According to r2SCAN+rVV10, trigonal ZnCd₄MgTe₆ [P3m1] (remark: doubtful: it includes the strain energy of another functional's geometry) has an energy of formation of -0.58 eV/atom.
According to r²SCAN, Fe5Co4Ge [R-3m] has an energy of formation of -0.18 eV/atom.
At the r²SCAN level, hexagonal YRbTe₂ [P6₃/mmc] shows an energy of formation of -1.66 eV/atom.
According to r²SCAN, rhombohedral Al₄Ga₃P₆As [R3m] has an energy of formation of -0.64 eV/atom.
At the r²SCAN level, trigonal ordered Sn₂ZnS₁.₅Se₁.₅ [P3m1] shows an energy of formation of -0.47 eV/atom.
According to r²SCAN, tetragonal PdCr₄V₅ [P4/mmm] has an energy of formation of -0.02 eV/atom.
At the r2SCAN+rVV10 level, monoclinic Y₂Dy₂BICl₄ [C2/m] shows an energy of formation of -1.86 eV/atom.
At the GGA-PBEsol level, tetragonal ordered AgGa₀.₅Al₀.₅S₂ [I4̄] shows an energy of formation of -0.64 eV/atom.
At the DFT-LDA level, tetragonal TiGe₂ [I4/mmm] shows an energy of formation of -0.30 eV/atom.
According to HSE, tetragonal Be₃₀CuBSe₃₂ [P4̄2m] has an energy of formation of -0.89 eV/atom.
According to vdW-DF3-opt2, Si3GeC6 [Cm] (remark: doubtful: it includes the strain energy of another functional's geometry) has an energy of formation of 0.67 eV/atom.
At the r²SCAN level, La6GaGe2 [Immm] shows an energy of formation of -0.61 eV/atom.
According to r²SCAN, orthorhombic NiCoPdPt [Imma] has an energy of formation of -0.08 eV/atom.
At the r²SCAN level, orthorhombic AuSr₂GeSi₂ [Fmmm] shows an energy of formation of -0.70 eV/atom.
At the MACE-MPA-0 (machine-learned potential) level, tetragonal Pt₁₂VNbTi₂ [I4/mmm] shows an energy of formation of -0.68 eV/atom.
At the r2SCAN+SOC level, tetragonal Ti₂Ge [I4/mmm] shows an energy of formation of -0.64 eV/atom.
At the SCAN+rVV10 level, orthorhombic Cd₉YCe₂ [Immm] (remark: doubtful: it includes the strain energy of another functional's geometry) shows an energy of formation of -0.31 eV/atom.
In experiments on FeLaO3 (Pnma), the formation enthalpy is -1351 kJ/mol (compiled experimental thermochemistry). According to GGA-PBEsol, cubic FeLaO₃ [Pm3̄m] (remark: doubtful) has an energy of formation of -2.49 eV/atom.
At the r2SCAN+rVV10 level, orthorhombic Bi₂Se₂S [Pnma] shows an energy of formation of -0.43 eV/atom.
According to GGA-PBEsol, CeRhCoSnSi [Imm2] has an energy of formation of -0.67 eV/atom.
At the r2SCAN+U level, BaMg4Mn6O15 [Im-3m] shows an energy of formation of -2.44 eV/atom.
According to r²SCAN, monoclinic Au₈MnMg₂ [C2/m] has an energy of formation of -0.35 eV/atom.
At the r²SCAN level, trigonal PtNaTeO₆ [P3̄1c] shows an energy of formation of -1.01 eV/atom.
At the r²SCAN level, SrYSi2 [Amm2] shows an energy of formation of -0.62 eV/atom.
According to r2SCANh, triclinic Ti₁₆Bi₇LaO₄₄ [P1] has an energy of formation of -2.87 eV/atom.
According to MACE-MPA-0 (machine-learned potential), hexagonal TiZrOSe [P6̄m2] has an energy of formation of -1.73 eV/atom.
According to r²SCAN, hexagonal GaTa₄GeC₂ [P6̄m2] has an energy of formation of -0.56 eV/atom.
According to r2SCAN+rVV10, orthorhombic C₄H₉O₃ReS [P2₁2₁2₁] has an energy of formation of -0.44 eV/atom.
According to BLYP, tetragonal La₃Si₂ [P4/mbm] has an energy of formation of -0.56 eV/atom.
According to TM, tetragonal TaP [I4₁md] has an energy of formation of -1.01 eV/atom.
At the HSE level, monoclinic ZnTlCsSiTe₄ [C2/c] shows an energy of formation of -0.56 eV/atom.
At the r2SCAN+rVV10 level, Cs3HTe2 [P21/c] shows an energy of formation of -0.94 eV/atom.